CaNi2(P2O7)2 in P1 by r2SCAN+U -> gap slope with pressure 26.3 meV/GPa, theoretical gap slope with log volume -1.70 eV, theoretical least direct gap slope with log volume -1.71 eV, log moment slope with log volume 0.01, hydrostatic bulk modulus 64.7 GPa
barium magnesium disilicate (Ba2MgSi2O7) in P-42_1m by r2SCAN meta-GGA -> gap slope with pressure 70.8 meV/GPa, theoretical gap slope with log volume -6.40 eV, hydrostatic bulk modulus 90.3 GPa [experimental value: Ba2MgSi2O7 (C2/c): bulk modulus 85 GPa (high-pressure synchrotron X-ray diffraction)]
Cd5ZnO6 in C2/m by r2SCAN meta-GGA -> gap slope with pressure 16.0 meV/GPa, theoretical gap slope with log volume -2.43 eV, theoretical least direct gap slope with log volume -2.35 eV, hydrostatic bulk modulus 152 GPa
Fe5O4F8 in Cmmm by r2SCAN+U -> gap slope with pressure -6.1 meV/GPa, theoretical gap slope with log volume 0.65 eV, theoretical least direct gap slope with log volume 0.00 eV, log moment slope with log volume 0.11, hydrostatic bulk modulus 107 GPa
C6H18N4O4 in P2_1/c by r2SCAN+rVV10 -> gap slope with pressure -12.2 meV/GPa, theoretical gap slope with log volume 0.19 eV, theoretical least direct gap slope with log volume -0.17 eV, hydrostatic bulk modulus 15.5 GPa
Ba4NiO6 in R-3c by r2SCAN+U -> gap slope with pressure -2.6 meV/GPa, theoretical gap slope with log volume 0.21 eV, theoretical least direct gap slope with log volume 0.21 eV, hydrostatic bulk modulus 80.8 GPa
PdCrTaO6 in P4_2nm by r2SCAN+U -> gap slope with pressure 4.1 meV/GPa, theoretical gap slope with log volume -0.95 eV, theoretical least direct gap slope with log volume -0.93 eV, log moment slope with log volume 0.27, hydrostatic bulk modulus 233 GPa
ThSnI6 in P-31c by r2SCAN+rVV10 -> gap slope with pressure -147 meV/GPa, theoretical gap slope with log volume 2.78 eV, theoretical least direct gap slope with log volume 2.58 eV, hydrostatic bulk modulus 19.0 GPa